Calculated properties

In₂O₆Rb₂Sn (space group C2/m) was studied in DFT (r2SCAN), where its n-type DOS effective mass equals 0.34 m_e, its Nc at 300 K equals 5.1e+18 cm⁻³, its ΔE to next CB equals 3.21 eV, its effective mass of holes equals 3.9 m_e, its hole DOS effective mass equals 8.3 m_e and its NV (300 K) equals 6e+20 cm⁻³.

Within PBEsol+DMFT, LiRhSbSc (space group F4̄3m) is found to have a largest long-lived d-shell local moment in the paramagnetic state of 0.013 μB and a max. d-shell μ_inst of 1.125 μB.

As measured, MoO3 (orthorhombic alpha-MoO3, Pnma) has a band gap of 3.2 eV. β′-molybdenum trioxide was studied in hybrid DFT (HSE06), where its calculated band gap equals 2.83 eV.

Within DFT (r2SCAN), InLa₂Zn₃ (space group Fmmm) is found to have an electronic density of states at the Fermi level N(EF) of 0.68 per eV per atom.

Al₈Hf (space group I4/mmm) was studied in DFT (r2SCAN), where its ε2^inter(3 eV) equals 18 and its ε2^inter(5 eV) equals 4.7.

Within MACE-MPA-0 (machine-learned potential), TiVCo4 (space group F-43m) is found to have an aggregate compressional wave velocity VP of 5.734 km/s, a transverse sound velocity vt of the polycrystalline aggregate of 2.840 km/s and a Debye characteristic temperature from elastic data of 412.0 K.

AgMgZr (space group P4/nmm) was studied in DFT (r2SCAN), where its incompressibility equals 74 GPa.

CCl₂N₂Sr₂ (space group C2/m) was studied in HSE06+BSE, where its binding energy of the lowest Q = 0 exciton equals 1.472 eV, its photon energy of the first optically allowed exciton resonance equals 5.177 eV and its refractive index at λ = 589 nm from the Bethe–Salpeter equation equals 1.887.

Within DFT (r2SCAN), the (110) face of Pd₃S₄Y (space group Pm3̄n) (top layer a half-occupied layer of Pd, then PdS₂) is found to have a WF of 5.18 eV.

Ti2WGe2Si4 (space group C222) was studied in PET-MAD-S 1.6 (machine-learned potential), where its lowest optical phonon frequency at Γ (imaginary shown as negative) equals 149.4 cm-1.

Experiment gives Al (Fm-3m) a plasma energy of 14.98 eV. Within DFT (r2SCAN), aluminum (space group P6̄2m) is found to have a ħω_p (intraband, unscreened) of 10.07 eV, a minimum principal-axis bare plasma energy ħω_p,min of 9.66 eV, a lowest-energy plasmon of 15.90 eV, a plasmonic quality factor −ε1/ε2 at 633 nm of 3.5, a solar-weighted absorptance of an optically thick sample of 6 % and a T_vis of a 10 nm film of 8 %.

Cl₆MnRbRh (space group P312) was studied in r2SCAN+U+rVV10, where its average electron effective mass equals 9.20 m_e.

Within r2SCAN+SOC, As2Te2S (space group P-1) (remark: The undoped crystal's own electrons and holes change the coefficient by 10 μV/K or more up to 10¹⁹ per cm³ at 600 K and up to 10²⁰ at 900 K, and the second set's often at heavier doping and lower temperature too. Those values, of which some even have their sign reversed, hang on the gap, and on giving electrons and holes the same relaxation time. r2SCAN usually makes a gap too narrow. HSE06 gives these bands a gap of 0.74 eV) is found to have a ni(300 K) of 5.2e+15 cm⁻³, a ni(600 K) of 1.2e+18 cm⁻³ and a ni(900 K) of 1e+19 cm⁻³.

C₄NTi₄W (space group R3̄m) was studied in DFT (r2SCAN), where its per-atom electron population of the occupied N(2p) states equals 4.2 and its occupied N 2p band center relative to the Fermi level equals -5.07 eV.

Experimentally, unstrained CrSi2 (P6422) has a highest zone-centre phonon of 456 cm⁻¹ (single crystal, 295 K, circularly polarised Raman). chromium disilicide (space group Fddd) ((001) in-plane biaxial strain of +2%) was studied in DFT (r2SCAN) (remark: without LO-TO splitting), where its highest-frequency Γ mode without LO–TO splitting equals 510 cm-1.

The 155Gd Mössbauer resonance in Cd₂Ga₂Gd₃MgPd (space group Amm2) was studied in DFT (r2SCAN), where its average isomer shift relative to the SmPd₃ source equals 0.39 mm/s.

Ba2ZnNbO6 (space group Fm-3m) was studied in hybrid DFT (HSE06), where its calculated band gap in one spin channel equals 5.31 eV.

Ho₂PuS₆Tl₃ (space group C2/m) was studied in r2SCAN+rVV10 shifted to the HSE06 gap (remark: 4f levels left out), where its calculated offset of the absorption onset above the band gap equals 0.39 eV, its threshold energy for direct absorption of 10 per micrometer equals 3.79 eV, its linear absorption coefficient (direct transitions, 589 nm) equals 0.00 per μm and its ideal solar cell efficiency for a 0.5 μm thick absorber with direct absorption only equals 4.7 %.

Cu8Sn (space group I4/mmm) was studied in DFT (r2SCAN), where its ε2^inter(0.5 eV) equals 102, its ε2^inter(0.75 eV) equals 47, its ε2^inter(1 eV) equals 19, its ε2^inter(1.25 eV) equals 9.1, its ε2^inter(1.5 eV) equals 5.2 and its ε2^inter(2 eV) equals 4.9.

Fe₂I₈Ra (space group P1̄) was studied in r2SCAN+U+rVV10, where its Ra-site Vzz equals -4.17 ×10²¹ V/m², its ηQ(Ra) equals 0.55, its Fe-site Vzz equals 0.48 ×10²¹ V/m² and its ηQ(Fe) equals 0.79.

AgCr₂Te₄ (space group Fd3̄m) was studied in r2SCAN+rVV10, where its Ag-site Vzz equals 0.00 ×10²¹ V/m², its Cr-site Vzz equals -0.43 ×10²¹ V/m², its ηQ(Cr) equals 0.00, its magnitude of the Cr quadrupole coupling constant equals 1.56 MHz, its highest ν_NQR(Cr) equals 0.779 MHz and its Te-site Vzz equals 5.03 ×10²¹ V/m².

Al on Ti's site in Ba2HfTiO6 (space group P4mm) was studied in r2SCAN with HSE06 band edges, where its ε(0/1-) − Ev equals 0.92 eV and its Ec − ε(0/1-) equals 3.13 eV.

Within DFT (PBEsol), barium bismuth oxyborate (space group C2/m) is found to have a Debye characteristic temperature from elastic data of 269.8 K.

AuBa₂CoN₂ (space group Pmmm) was studied in PET-OMat-S (machine-learned potential), where its volume per atom equals 20.6 Å³ per atom.

manganese aluminum (space group Pm3̄m) ((110) in-plane biaxial strain of -0.8%) was studied in MACE-MPA-0 (machine-learned potential), where its lowest optical phonon frequency at Γ (imaginary shown as negative) equals 265.4 cm-1.

Ce₄Mn₄O₁₁ (space group Pm) was studied in r2SCAN+U, where its mass density equals 6.36 g cm⁻³.

CoHfTa (space group Fmmm) was studied in DFT (r2SCAN), where its incompressibility equals 186 GPa.

non-crystalline HfO₂-Al₂O₃-SiO₂-Y₂O₃ (molar ratio 40.8:19.7:27.6:11.8) was studied in r2SCAN+rVV10 (remark: a learned potential made the glass), where its harmonic specific heat at 100 K equals 0.162 J/(g K), its harmonic specific heat at 150 K equals 0.249 J/(g K), its harmonic specific heat at 200 K equals 0.321 J/(g K), its harmonic specific heat at 250 K equals 0.378 J/(g K), its harmonic specific heat at 300 K equals 0.422 J/(g K) and its harmonic specific heat at 400 K equals 0.482 J/(g K).

beta-magnesium silver antimonide ((100) in-plane biaxial strain of +0.75%) was studied in DFT (r2SCAN), where its lowest optical phonon frequency at Γ (imaginary shown as negative) equals 36.65 cm-1.

As measured, unstrained BP (F-43m) has a thermal conductivity of 350 W/(m K) (300 K). As measured, unstrained BP (zincblende, F-43m) has a thermal conductivity of 4.6 W/(cm K), or 460 W/(m K). Within DFT (r2SCAN), zinc-blende boron phosphide (space group F4̄3m) (-3.6% [001] uniaxial strain) is found to have a lowest optical phonon frequency at Γ (imaginary shown as negative) of 835.9 cm-1, an average κL at 300 K of 522.5 W m-1 K-1, a 300 K lattice thermal conductivity (LTC) transverse to the c axis of 525.4 W m-1 K-1, a c-axis κ_lat at 300 K of 516.6 W m-1 K-1 and a Tr(κL)/3 at 300 K with zero isotopic mass variance of 584.9 W m-1 K-1.

Within RPBE against the same mixture relaxed again, La5Si4 (space group P6/mmm) (compare: mixture) is found to have a RPBE energy relative to the mixture of competing phases of 11 meV per atom.

AlBaN₅O₃Si₄ (space group Cmc2₁) was studied in DFT (r2SCAN), where its second-order elastic constant C11 equals 325 GPa, its second-order elastic constant C12 equals 60.6 GPa, its second-order elastic constant C13 equals 93.8 GPa, its second-order elastic constant C22 equals 223 GPa, its second-order elastic constant C23 equals 107 GPa and its second-order elastic constant C33 equals 294 GPa.